Within HSE06, the (100) surface of SrPd2Si2 [I4/mmm] (10.7 Å film) is found to have a calculated energy band gap of 0.0 eV.

trigonal Al1 Co2 Si2 [P-3m1, No. 164] was studied in PBEsol+DMFT, where its calculated energy band gap equals 0.0 eV.

triclinic Cu3 O5 Sn1 [P1, No. 1] was studied in r2SCAN+rVV10, where its calculated energy band gap equals 1.0 eV.

cubic Ge1 Th1 [Fm-3m, No. 225] was studied in HSE06, where its calculated energy band gap equals 0.0 eV.

K3NaZn2Sn2 [Pm] was studied in HSE06, where its calculated energy band gap equals 0.5 eV.

Within r²SCAN, rhombohedral Ir1 La6 N1 Rh2 [R3, No. 146] is found to have a calculated energy band gap of 0.0 eV.

tetragonal Co1 Fe1 Ru4 Sc6 [P4/mmm, No. 123] (1 + 1 superlattice) was studied in HSE06, where its calculated energy band gap equals 0.0 eV.

Within LDA, NbMo2S3Se3 [P3m1] (+1% uniaxial strain along [1-100], other dimensions held) is found to have a calculated energy band gap of 0.0 eV.

RbAgCdSe2 [I-4m2] was studied in DD-PBE0, where its calculated energy band gap equals 1.5 eV.

Within r²SCAN, Cs2K2TeO5 [P42/mnm] is found to have a calculated energy band gap of 2.9 eV.

monoclinic Ag1 Pu2 Rb3 S6 [C2/m, No. 12] was studied in HSE06, where its calculated energy band gap equals 1.4 eV.

monoclinic Se3 Zr1 [P21/m, No. 11] was studied in HSE06+D3, where its calculated energy band gap equals 1.1 eV. Measurements on it find an optical gap of 1.2 eV (Se3 Zr1 type, optical absorption).

Within HSE06, hexagonal Pd1 Sn1 Sr1 [P-62m, No. 189] is found to have a calculated energy band gap of 0.0 eV.

Within r2SCAN+rVV10, monoclinic Cs3 La1 Np2 Te6 [C2/m, No. 12] is found to have a calculated energy band gap of 1.2 eV.

monoclinic Br1 Ho1 I2 [C2/m, No. 12] was studied in HSE06 (remark: 4f levels left out), where its calculated energy band gap equals 3.7 eV.

Within r²SCAN, Ta4ON [I-4m2] is found to have a calculated energy band gap of 0.0 eV.

cubic F6 K1 Mn1 Rb1 [F-43m, No. 216] (spins parallel) was studied in HSE06, where its calculated energy band gap equals 5.6 eV.

Within HSE06, triclinic Ce1 Cl8 Na1 Sn2 [P-1, No. 2] is found to have a calculated energy band gap of 4.1 eV.

rhombohedral Cd5 Se1 Te4 [R3m, No. 160] was studied in HSE06, where its calculated energy band gap equals 1.2 eV. Experiment gives Cd5 Se1 Te4 (alloy, F-43m) a band gap of 1.43 eV (photoluminescence).

rhombohedral In1 O2 Rb1 [R3m, No. 160] was studied in mBJ, where its calculated energy band gap equals 4.0 eV.

Within LDA, monoclinic O2 Te1 [C2, No. 5] is found to have a calculated energy band gap of 2.6 eV. In experiments on O2 Te1 (amorphous), the optical gap is 3.79 eV (UV optical absorption).

Within HISS, Sm2Ti2O5S2 [I4/mmm] (on the r2SCAN structure) (remark: 4f levels left out) is found to have a calculated energy band gap of 2.5 eV. In experiments on it, the band gap is 2.0 eV (approximate value).

Within HISS, tetragonal Si1 Ta2 [I4/mcm, No. 140] (+1.6% uniaxial strain along [100]) is found to have a calculated energy band gap of 0.0 eV. Experiment gives unstrained Si1 Ta2 (I4/mcm) a band gap of 0 eV (metallic, no gap).

rhombohedral ScF3 [R-3c, No. 167] was studied in HSE06, where its calculated energy band gap equals 8.9 eV.